Calculated properties

| compound | symmetry | system | functional | remark | computed bandgap [eV] | experiment |
|---|---|---|---|---|---|---|
| C$_{12}$H$_{15}$BN$_2$ | P2$_1$/m, no. 11 | - | r2SCAN+rVV10 | - | 3.17 | - |
| PbC$_2$O$_4$ | P-1, no. 2 | - | HSE06 | - | 4.15 | - |
| K$_5$AuI$_4$ | C2/m, no. 12 | - | evGW@r2SCAN | - | 6.28 | - |
| La$_2$GeBrCl | P3m1, no. 156 | - | HSE06 | - | 0.72 | - |
| Hg$_3$Zn$_4$Se$_7$ | R3, no. 146 | constrained to the Cd$_3$Zn$_4$Se$_7$ lattice | HSE06 | - | 1.15 | - |
| TlScF$_6$ | R-3, no. 148 | at p = 10 GPa | LDA | - | 3.66 | - |
| half-Heusler TiNiSn | - | - | HSEsol | - | 0.62 | - |
| SrAs$_2$Se$_2$S$_2$ | P1, no. 1 | - | GW (G₀W₀@HSE06) | - | 2.44 | - |
| Mg$_2$Si$_5$N$_8$ | Cc, no. 9 | - | HSE06 | - | 4.71 | - |
| AgAlGeO$_4$ | I-4, no. 82 | - | HSE06 | - | 3.36 | - |
| C7H3Li2NO4 | C2/c | - | HSE06 | - | 4.75 | - |
| Au$_2$CdSiSe$_3$Te | Cm, no. 8 | - | r2SCAN+D3(BJ) | - | 0.31 | - |
| Pb$_4$CdSe$_2$Te$_3$ | R3m, no. 160 | constrained to the Hg$_4$CdSe$_2$Te$_3$ lattice | HSE06 | - | 0.60 | - |
| Rh$_3$AgGa$_2$ | P2/m, no. 10 | - | HISS | - | 0.00 | - |
| orthorhombic GeS | Pnma, no. 62 | - | AM05 | - | 0.94 | band gap 1.65 eV (orthorhombic, direct) |
| Y$_2$Ni$_2$Sn | P4/mbm, no. 127 | - | r²SCAN | - | 0.00 | - |
| SmF$_3$ | Pnma, no. 62 | - | GW (G₀W₀@r2SCAN) | 4f levels left out | 12.13 | - |
| PaUO5 | C2/c | - | HSE06 | - | 3.55 | - |
| Rb$_2$PuCl$_5$ | Pnma, no. 62 | - | r2SCAN+rVV10 | - | 0.96 | - |
| La$_5$Lu$_3$Sb$_8$ | R-3m, no. 166 | - | HSE06 | - | 0.00 | - |
| NaLi$_2$LaAs$_2$ | P-3m1, no. 164 | - | HSE06 | - | 1.03 | - |
| 1T-HfSe2 | P-3m1 | at 6 GPa | LDA | - | 0.00 | HfSe2 (P-3m1): band gap 1.13 eV (n-type) |
| spinel CoCr2O4 | Fd-3m | - | HSEsol | - | 3.70 | band gap 2.5 eV (single crystal, 10 K, optical conductivity onset from reflectivity) |
| C$_{10}$H$_{18}$Al$_2$N$_2$O$_{12}$ | C2, no. 5 | - | HSE06 | - | 6.62 | - |
| CoCu4Al2 | R-3m | - | PBEsol+DMFT | - | 0.00 | - |
| Ca3Au7Ga4 | C2/m | - | r²SCAN | - | 0.00 | - |
| Sr$_5$Cu$_2$O$_8$ | I4/mmm, no. 139 | - | HSE06 | - | 2.03 | - |
| C$_{18}$H$_8$N$_4$Se$_2$Te$_2$ | P-1, no. 2 | - | r2SCAN+rVV10 | - | 0.00 | - |
| Dy$_4$FeGa$_{12}$ | Im-3m, no. 229 | - | r²SCAN | 4f levels left out | 0.00 | - |
| In$_2$Ga$_4$AlP$_7$ | R3m, no. 160 | at p = 3 GPa | HSE06 | - | 1.97 | - |
| galena (PbS) | Fm-3m | - | rev-vdW-DF2 | - | 0.40 | band gap 0.39 eV (300 K) |
| PtSnO$_4$(CO$_2$) | I4/m, no. 87 | - | r2SCAN+rVV10 | - | 2.32 | - |